How well do first-principles methods describe TiSi2-type RuAl2?

Density
- calculated, r²SCAN: 6.244 g/cm³
- calculated, GGA-PBE: 6.11 g/cm³
- calculated, r2SCAN+rVV10: 6.28 g/cm³
- calculated, HSE: 6.298 g/cm³
- calculated, GGA-PBEsol: 6.26 g/cm³
- expt.: 6.206 g/cm³ (X-ray)

Heat capacity at 300 K
- calculated, GGA-PBEsol: 65.04 J/(K mol RuAl2)
- calculated, r²SCAN: 64.68 J/(K mol RuAl2)
- calculated, DFT-LDA: 64.77 J/(K mol RuAl2)
- calculated, PET-OMAD-S (machine-learned potential): 65.49 J/(K mol RuAl2)
- expt.: 62.01 J/(mol K) (heat capacity, orthorhombic TiSi2 type, ceramic, 300 K, laser flash)

Lattice thermal conductivity at 300 K
- calculated, r²SCAN: 18 W/(m K)
- expt.: 13 W/(m K) (thermal conductivity, polycrystal, 89% dense, 295 K, total conductivity of a poor electrical conductor)

Band gap
- calculated, r²SCAN: 0.17 eV
- calculated, MS2: 0.20 eV
- calculated, TPSSh: 0.56 eV
- calculated, HISS: 0.75 eV
- calculated, GGA-PBE: 0.08 eV
- calculated, GW (G0W0 from HSE06): 1.10 eV
- calculated, HSE06@PBE: 0.52 eV
- calculated, sX-LDA: 0.20 eV
- calculated, HSE: 0.59 eV
- calculated, LAK: 0.28 eV
- calculated, TASK: 0.27 eV
- calculated, r2SCAN0: 1.35 eV
- calculated, r2SCAN+D3(BJ)-ATM+SOC: 0.16 eV
- calculated, r2SCANh: 0.60 eV
- expt.: 0.3 eV (polycrystal, 95% dense, Arrhenius fit of resistivity above 500 K)

Debye temperature
- calculated, DFT-LDA: 589 K
- calculated, GGA-PBEsol: 578.3 K
- calculated, GGA-PBE: 563.3 K
- calculated, vdW-DF2: 528.9 K
- calculated, r²SCAN: 592 K
- calculated, MACE-MPA-0 (machine-learned potential): 555.1 K
- calculated, PET-OMAD-S (machine-learned potential): 541.5 K
- calculated, HSE: 606 K
- calculated, HISS: 626.8 K
- calculated, PET-OMat-S (machine-learned potential): 532 K
- expt.: 520 K (orthorhombic TiSi2 type, ceramic, from elastic constants, ultrasonic pulse echo)